Simulation summary

When rhombohedral In2Ga2S3Se (#160) is calculated with HLE16, the average high-frequency dielectric constant is 5.395 and the n_avg (long-wavelength limit, mean over directions) is 2.323.
We ran DFT (PBEsol) on tetragonal GaAl2N3 (#119) (at 1.5 GPa) and found that its calculated lowest direct bandgap is 3.219 eV. In experiments on GaAl2N3 (alloy, P63mc), the band gap is 4.87 eV (film, optical transmittance and reflectance).
When I-42d CuInTe2 (001)/Pna21 ZnCl2 (010) is calculated with r2SCAN+rVV10, the work of separation is 0.79 J m-2, the shortest film–substrate distance is 2.56 Å and the interfacial dipole energy is -0.78 eV.
We ran r2SCAN meta-GGA on tetragonal La5SnSi2 (#140) and found that its net spin moment with SOC is 1.13 μB per formula unit.
We ran DFT (PBEsol) on trigonal InGaPSb (#156) (-1% biaxial strain in the (0001) plane) and found that its electronic density of states near the Fermi level (within about 0.2 eV) is 0.195 states/eV per atom, its ⟨v_F⟩ is 3.600 10⁵ m/s, its energy relative to the unstrained structure is 1.747 meV/atom and its average in-plane normal stress (+ tensile, − compressive) is -0.968 GPa.
When Mg2Au2Ga (Immm) is calculated with WC, the electronic density of states near the Fermi level (within about 0.2 eV) is 0.279 states/eV per atom.
When monoclinic La2Pt6BSb (#8) is calculated with r2SCAN meta-GGA, the magnitude of the Sb quadrupole coupling constant is 49.1 MHz and the position of the highest-frequency peak in the antimony NQR spectrum is 14.6 MHz.
When Ru_S in hexagonal gallium(II) sulfide (1 in 16) is calculated with PBEsol+DMFT, the largest long-lived d-shell local moment in the paramagnetic state is 1.944 μ_B and the largest instantaneous d-shell moment m_inst is 2.190 μ_B.
When Tl2PbZrS4 (C2/c) is calculated with r2SCAN+rVV10, the root-mean-square displacement of zirconium atoms along a at 298 K is 0.107 Å, the r.m.s. amplitude of vibration of zirconium parallel to the b axis at 298 K is 0.091 Å, the rms thermal displacement of Zr atoms parallel to c at 298 K is 0.096 Å, the root-mean-square displacement of sulfur atoms along a at 298 K is 0.111 Å, the r.m.s. amplitude of vibration of sulfur parallel to the b axis at 298 K is 0.104 Å and the rms thermal displacement of S atoms parallel to c at 298 K is 0.110 Å.
When S_F in rhombohedral samarium oxyfluoride (#166) is calculated with HSE06 hybrid DFT (remark: further charges may be stable; 4f levels left out), the (+3/+1) level relative to the valence band maximum is 1.70 eV, the (+3/+1) level's depth below the conduction band minimum is 4.53 eV, the (+1/-1) level relative to the valence band maximum is 2.36 eV and the (+1/-1) level's depth below the conduction band minimum is 3.88 eV.
When the interface between crystalline Mo3W and amorphous Al2O3, with 4.5 interfacial O atoms per nm² is calculated with r2SCAN meta-GGA (remark: a learned potential made the glass), the workfunction of the detached gate metal is 5.091 eV and the rigid work of separation is 1.778 J m-2.
When Se_P in hexagonal calcium monophosphide (#189) (site 4h at 1/3 2/3 0.2, in the growth that favours it most) is calculated with r2SCAN with HSE06 band edges (remark: further charges may be stable), the E_f(q = +1, E_F = E_VBM) is 1.46 eV, the E_f(q = 0, E_F = E_VBM) is 1.32 eV and the E_f(q = -1, E_F = E_VBM) is 1.52 eV.